{"formula": "Ti3C", "sg": "R-3c", "xc": "mBEEF", "cell volume per atom [Å³ per atom]": 14}
{"formula": "NaLiMnCl4", "sg": "Imma, No. 74", "xc": "HSE06 hybrid DFT", "highest Mn on-site moment magnitude within atom-centered spheres [Bohr magnetons]": 4.50}
{"formula": "Cs10AlO5", "sg": "Pnnm, No. 58", "xc": "r²SCAN+rVV10", "V_zz(Al) [×10²¹ V/m²]": 0.27, "η_Q(Al)": 0.96, "Al quadrupolar coupling constant C_Q (absolute value) [MHz]": 0.947, "highest-frequency Al NQR line [MHz]": 0.252}
{"formula": "amorphous SiO2-doped TeO2 (22 mol% SiO2)", "xc": "r2SCAN meta-GGA", "remark": "a learned potential made the glass", "static dielectric constant ε_0": 16.931}
{"formula": "Bi3AlSb2O11", "sg": "Pc, No. 7", "xc": "r²SCAN shifted to the HSE06 gap with spin–orbit coupling", "589 nm refractive index for polarization 27° off the c-axis": 2.30, "refractive index n_b at 589 nm": 2.31, "RI at 589 nm (vibration direction 18° from a)": 2.31}
{"formula": "CrV2O7", "sg": "Pa-3, No. 205", "xc": "r²SCAN with spin–orbit coupling", "Cr orbital moment for magnetization along the a axis [Bohr magnetons]": -0.039, "V orbital moment for magnetization along the a axis [Bohr magnetons]": -0.002}
{"formula": "orthorhombic AgGaS2", "case": "calculated at 300 K", "xc": "r2SCAN meta-GGA", "median phonon mean free path for heat conduction [nm]": 30, "median group velocity v_g of the heat carriers [km s⁻¹]": 1.8, "κ-weighted median phonon relaxation time [ps]": 16}
{"formula": "Ni2GeS4", "sg": "I-42m, No. 121", "xc": "r2SCAN meta-GGA", "remark": "doubtful: a missing or small moment may come from starting with too little spin, or none", "formation energy [eV/atom]": -0.3}
{"formula": "h-BN", "sg": "P63/mmc", "case": "N on B's site next to interstitial H", "xc": "HSE06 hybrid DFT", "remark": "at or just beyond a band edge in HSE06", "(+2/+1) thermodynamic transition level above the valence band edge [eV]": -0.18, "(+2/+1) thermodynamic transition level below the conduction band edge [eV]": 5.73}
{"formula": "BaZrNb2O8", "sg": "P-3m1, No. 164", "xc": "r²SCAN shifted to the HSE06 gap", "refractive index at 589 nm (E ⊥ c)": 1.86, "refractive index along the c axis at 589 nm": 1.93}
{"formula": "Zr3BTe", "sg": "Cmcm, No. 63", "xc": "r2SCAN meta-GGA", "Zr 4d electron count per atom (filled states)": 3.1, "centroid of the occupied Zr 4d PDOS (E_F = 0) [eV]": -2.05, "B 2p electron count per atom (filled states)": 2.6, "centroid of the occupied B 2p PDOS (E_F = 0) [eV]": -2.07, "Te 5s electron count per atom (filled states)": 1.6, "centroid of the occupied Te 5s PDOS (E_F = 0) [eV]": -12.98}
{"formula": "delafossite ScCuO2", "sg": "R-3m, No. 166", "case": "+3% biaxial strain parallel to (11-20)", "xc": "DFT (PBEsol)", "cell volume per atom [Å³ per atom]": 13, "experiment": "unstrained ScCuO2 (R-3m): volume = 12.75 Å³/atom (diffraction)"}
{"formula": "In5C3N", "sg": "P63mc, No. 186", "case": "+1.5% biaxial strain parallel to (10-10)", "xc": "vdW-DF2", "cell volume per atom [Å³ per atom]": 19}
{"formula": "Hf3ZrS8", "sg": "P2/m, No. 10", "xc": "DFT-LDA", "remark": "doubtful: it includes the strain energy of another functional's geometry", "ΔE relative to the R-3m configuration [meV atom⁻¹]": -0.049}
{"formula": "KSbOSe", "sg": "Cc", "xc": "r²SCAN+rVV10", "O 2p electron count per atom (filled states)": 5.0, "occupied O 2p band center relative to the valence band maximum [eV]": -3.73, "Se 4p electron count per atom (filled states)": 4.8, "occupied Se 4p band center relative to the valence band maximum [eV]": -1.29}
{"formula": "ScGaGe2", "sg": "P4/mmm, No. 123", "xc": "r2SCAN meta-GGA", "calculated bandgap [eV]": 0.0}
{"formula": "Zr6CoSe2", "sg": "P-62m, No. 189", "xc": "optPBE-vdW", "cell volume per atom [Å³ per atom]": 20}
{"formula": "MnPd2", "sg": "P4/mmm, No. 123", "case": "(102) slab", "xc": "r2SCAN meta-GGA", "surface energy σ [J/m^2]": 1.7}
{"formula": "SiSeS", "sg": "C2/m, No. 12", "case": "fluorine dopant on a selenium site", "xc": "r²SCAN+rVV10 with HSE06 band edges", "number of unpaired electrons in the +1 charge state": 0.00, "number of unpaired electrons in the 0 charge state": 1, "number of unpaired electrons in the -1 charge state": 0.00}
{"formula": "YScPdAg", "sg": "P4mm, No. 99", "xc": "r2SCAN meta-GGA", "Ag 4d electron count per atom (filled states)": 9.7, "centroid of the occupied Ag 4d PDOS (E_F = 0) [eV]": -5.39}
{"formula": "C8H14I2N2", "sg": "Cmce", "xc": "r²SCAN+rVV10", "electron effective mass along c [m_e]": 11, "m_e* along b [m_e]": 14}
{"formula": "Hg7Tl2", "sg": "P-31m, No. 162", "xc": "r²SCAN+rVV10", "Wulff shape elongation": 1.11, "flatness of the Wulff polyhedron": 1, "area fraction of the dominant facet family in the Wulff shape [%]": 34, "weighted surface energy of the Wulff shape [J/m^2]": 0.443, "nanoparticle formation energy (size 5 nm) [eV/atom]": 0.063, "sphericity of the Wulff shape": 0.96}
{"formula": "tetragonal ZnSiAs2(110) covered by cubic SrCl2(110)", "xc": "r²SCAN+rVV10 with HSE06 band edges", "valence band offset ΔE_v (positive if lower in ZnSiAs2) [eV]": -3.40, "conduction band offset ΔE_c (positive if lower in ZnSiAs2) [eV]": 1.56}
{"formula": "MnPt2AsF3", "sg": "Imma, No. 74", "xc": "r²SCAN+rVV10", "density [g cm⁻³]": 8.24, "decomposition energy ΔE_d (compound minus competing phases) [meV atom⁻¹]": 123, "cohesive energy [eV/atom]": 4.71, "total DOS at the Fermi energy [per eV per atom]": 0.40}
{"formula": "UH8C14O6", "sg": "C2/m", "case": "(11-1) surface, ending in H (out of H2C2) over O, H, C, HC2 (out of H2C2) and C, from the bulk band edges", "xc": "r²SCAN+rVV10", "surface electron affinity (EA) [eV]": 5.1}
{"formula": "POBr2F", "sg": "Pnma, No. 62", "case": "(031) slab", "xc": "r²SCAN+rVV10", "surface energy σ [J/m^2]": 0.1}
{"formula": "C40 VSi2", "sg": "P6422, No. 181", "xc": "PET-OMat-S (machine-learned potential)", "lowest zone-centre optic mode frequency (negative when imaginary) [cm⁻¹]": 162.5}
{"formula": "BeHf6N4", "sg": "Cmcm", "xc": "r2SCAN meta-GGA", "formation energy [eV/atom]": -1.5}
{"formula": "Y3IrO6", "sg": "R-3, No. 148", "xc": "HSE06 hybrid DFT", "optical dielectric constant": 4.24, "optical refractive index": 2.06, "Δn": 0.079, "sub-gap reflectivity R": 0.120, "electronic part of the polarisability (α_el) [Å³ per formula unit]": 16.7}
{"formula": "NbWRu6Si4", "sg": "I4/mmm, No. 139", "xc": "HSE06 hybrid DFT", "formation energy [eV/atom]": -0.7}
{"formula": "CaGa2Si2", "sg": "P-3m1, No. 164", "xc": "r2SCAN meta-GGA", "worst-axis ρ_0λ [×10⁻¹⁶ Ω m²]": 56.6}
{"formula": "Hf2ZrNiPt2Al3", "sg": "Amm2, No. 38", "xc": "r2SCAN meta-GGA", "Zr quadrupolar coupling constant C_Q (absolute value) [MHz]": 21.8, "highest-frequency Zr NQR line [MHz]": 6.26, "V_zz(Ni) [×10²¹ V/m²]": 2.40, "η_Q(Ni)": 0.11, "Ni quadrupolar coupling constant C_Q (absolute value) [MHz]": 9.38, "highest-frequency Ni NQR line [MHz]": 4.70}